DFT results

Crystal, Symmetry, Method, Result, expt.
rock-salt calcium monoselenide, -, revPBE, elastic constant C33 93.8 GPa; elastic constant C44 26.4 GPa; elastic constant C66 26.4 GPa, -
PrFe4P12, Im-3, r²SCAN+rVV10, elastic constant C33 355 GPa; elastic constant C44 126 GPa; elastic constant C66 126 GPa, -
tetragonal Yb₂ScInO, "P4/mmm, No. 123", PBEsol, elastic constant C33 135.8 GPa; elastic constant C44 68.35 GPa; Poisson's ratio (Hill) 0.217; longitudinal sound velocity vl (polycrystalline) 4.199 km s⁻¹; polycrystalline shear wave velocity 2.526 km s⁻¹; Debye temperature derived from elastic moduli 308.5 K, -
trigonal MgLaCo₂Sb₂, "P-3m1, No. 164", PBEsol, elastic constant C33 132.9 GPa; elastic constant C44 64.87 GPa; Poisson's ratio (Hill) 0.266; longitudinal sound velocity vl (polycrystalline) 4.773 km s⁻¹; polycrystalline shear wave velocity 2.694 km s⁻¹; Debye temperature derived from elastic moduli 332.0 K, -
orthorhombic barium manganese tetrafluoride, "Cmc2₁, No. 36", vdW-DF2, elastic constant C33 65.8 GPa; elastic constant C44 17.3 GPa; elastic constant C66 20.8 GPa, -
tetragonal Ga₄AsSb₃, "P-4m2, No. 115", r2SCAN, "elastic constant C33 92.54 GPa; elastic constant C44 46.02 GPa; Poisson's ratio (Hill) 0.237; theoretical Vickers hardness (Hv, empirical model) 5.583 GPa; longitudinal sound velocity vl (polycrystalline) 4.424 km s⁻¹; polycrystalline shear wave velocity 2.599 km s⁻¹", -
hexagonal YTiB₄, "P6/mmm, No. 191", PBEsol, "elastic constant C33 405.8 GPa; elastic constant C44 214.5 GPa; direction-averaged Drude plasma frequency 5.367 eV; intraband plasma frequency ωp (E ∥ ab) 5.706 eV; unscreened plasma frequency along c 4.617 eV; product of resistivity and electron mean free path, averaged over directions 11.31 10⁻¹⁶ Ω m²", -
trigonal Zr₃TiBi₂As₂, "P3m1, No. 156", PBEsol, elastic constant C33 168.3 GPa; elastic constant C44 103.1 GPa; Poisson's ratio (Hill) 0.272; longitudinal sound velocity vl (polycrystalline) 4.684 km s⁻¹; polycrystalline shear wave velocity 2.623 km s⁻¹; Debye temperature derived from elastic moduli 312.0 K, -
tetragonal Pd₅Ag₂Se, "I4mm, No. 107", r2SCAN, elastic constant C33 213.2 GPa; elastic constant C44 27.88 GPa; Poisson's ratio (Hill) 0.405, -
cubic EuIG, "Ia-3d, No. 230", r²SCAN+U, elastic constant C33 257 GPa; elastic constant C44 69.7 GPa; elastic constant C66 69.7 GPa, C44 76.2 GPa (garnet)
AgAuTe4, P2/c, revPBE+D3, elastic constant C33 115 GPa; elastic constant C44 19.9 GPa; elastic constant C66 50.3 GPa, -
trigonal Fr₃HCl₂, "P-3m1, No. 164", PBEsol, elastic constant C33 17.89 GPa; elastic constant C44 9.90 GPa; Poisson's ratio (Hill) 0.278; longitudinal sound velocity vl (polycrystalline) 1.966 km s⁻¹; polycrystalline shear wave velocity 1.090 km s⁻¹; Debye temperature derived from elastic moduli 105.6 K, -
HfTiOS, P-3m1, PBEsol, elastic constant C33 285.7 GPa; elastic constant C44 106.6 GPa; Poisson's ratio (Hill) 0.306; longitudinal sound velocity vl (polycrystalline) 5.723 km s⁻¹; polycrystalline shear wave velocity 3.028 km s⁻¹; Debye temperature derived from elastic moduli 429.5 K, -
bütschliite K₂Ca(CO₃)₂, -, PBE, elastic constant C33 43.3 GPa; elastic constant C44 12.6 GPa; elastic constant C66 37.3 GPa, -
tetragonal NbIr, "P4/mmm, No. 123", r²SCAN+D4, elastic constant C33 480 GPa; elastic constant C44 140 GPa; elastic constant C66 50.7 GPa, -
cubic sodium iodide, "Fm-3m, No. 225", vdW-DF2, elastic constant C33 31.7 GPa; elastic constant C44 7.9 GPa; elastic constant C66 7.9 GPa, "C44 7.3 GPa (NaCl type, single crystal, 298 K)"
Ta₂AlC MAX phase, -, PBE+D3, elastic constant C33 350 GPa; elastic constant C44 166 GPa; elastic constant C66 118 GPa, -
YAB (yttrium aluminum borate), "R32, No. 155", r2SCAN, elastic constant C33 275 GPa; elastic constant C44 75.4 GPa; elastic constant C66 103 GPa, "C33 270.9 GPa (295 K, ultrasonic pulse-echo), C44 74.9 GPa (295 K, ultrasonic pulse-echo)"
tetragonal ZrTi₂N₃, "P4/nmm, No. 129", PBEsol, elastic constant C33 578.8 GPa; elastic constant C44 146.9 GPa; Poisson's ratio (Hill) 0.231; longitudinal sound velocity vl (polycrystalline) 9.150 km s⁻¹; polycrystalline shear wave velocity 5.411 km s⁻¹; Debye temperature derived from elastic moduli 821.6 K, -
Y4Au2ZnGa, R-3m, PBEsol, elastic constant C33 124.5 GPa; elastic constant C44 25.24 GPa; Poisson's ratio (Hill) 0.342; longitudinal sound velocity vl (polycrystalline) 3.836 km s⁻¹; polycrystalline shear wave velocity 1.881 km s⁻¹; Debye temperature derived from elastic moduli 223.2 K, -
rhombohedral LuTlPo₂, "R-3m, No. 166", PBEsol, elastic constant C33 56.26 GPa; elastic constant C44 29.90 GPa; Poisson's ratio (Hill) 0.256; longitudinal sound velocity vl (polycrystalline) 2.522 km s⁻¹; polycrystalline shear wave velocity 1.444 km s⁻¹; Debye temperature derived from elastic moduli 147.2 K, -
tetragonal Tl₄GeSb₂Te, "I-42m, No. 121", PBEsol, elastic constant C33 48.03 GPa; elastic constant C44 19.27 GPa; Poisson's ratio (Hill) 0.322; longitudinal sound velocity vl (polycrystalline) 2.709 km s⁻¹; polycrystalline shear wave velocity 1.388 km s⁻¹; Debye temperature derived from elastic moduli 140.7 K, -
palladium, -, r²SCAN+D3, elastic constant C33 251 GPa; elastic constant C44 84.2 GPa; elastic constant C66 84.2 GPa, C44 71.7 GPa (single crystal)
ZrRu4Al3, P4/mmm, HSE06, elastic constant C33 383.6 GPa; elastic constant C44 99.51 GPa; Poisson's ratio (Hill) 0.285; longitudinal sound velocity vl (polycrystalline) 6.498 km s⁻¹; polycrystalline shear wave velocity 3.565 km s⁻¹; Debye temperature derived from elastic moduli 489.2 K, -
LiSrAlF6, P-31c, r²SCAN+rVV10, elastic constant C33 107 GPa; elastic constant C44 47.9 GPa; elastic constant C66 33.2 GPa, -
alpha-chromium metal, -, r²SCANh, elastic constant C33 272 GPa; elastic constant C44 112 GPa; elastic constant C66 112 GPa, "C44 99 GPa (bcc, 298 K)"
kagome metal CsTi₃Bi₅, -, MS2, elastic constant C33 17.4 GPa; elastic constant C44 10.2 GPa; elastic constant C66 27.8 GPa, -
orthorhombic Pb₃Bi₂S₆, "Cmcm, No. 63", r²SCAN+rVV10, elastic constant C33 97.2 GPa; elastic constant C44 9.5 GPa; elastic constant C66 40.0 GPa, -
orthorhombic sodium magnesium trifluoride, "Pnma, No. 62", PBEsol, elastic constant C33 120 GPa; elastic constant C44 38.8 GPa; elastic constant C66 43.6 GPa, -
tetragonal Y₂RhNi, "P4/mmm, No. 123", PBEsol, elastic constant C33 162.8 GPa; elastic constant C44 38.33 GPa; Poisson's ratio (Hill) 0.339; longitudinal sound velocity vl (polycrystalline) 4.582 km s⁻¹; polycrystalline shear wave velocity 2.263 km s⁻¹; Debye temperature derived from elastic moduli 283.6 K, -
tetragonal SrCoSi, "P4/nmm, No. 129", HSE06, elastic constant C33 40.11 GPa; elastic constant C44 17.86 GPa; Poisson's ratio (Hill) 0.191; longitudinal sound velocity vl (polycrystalline) 4.471 km s⁻¹; polycrystalline shear wave velocity 2.764 km s⁻¹; Debye temperature derived from elastic moduli 320.6 K, -
rhombohedral TiInBr₆, "R-3, No. 148", HSE06, elastic constant C33 45.97 GPa; elastic constant C44 19.43 GPa; Poisson's ratio (Hill) 0.180; longitudinal sound velocity vl (polycrystalline) 2.898 km s⁻¹; polycrystalline shear wave velocity 1.810 km s⁻¹; Debye temperature derived from elastic moduli 192.3 K, -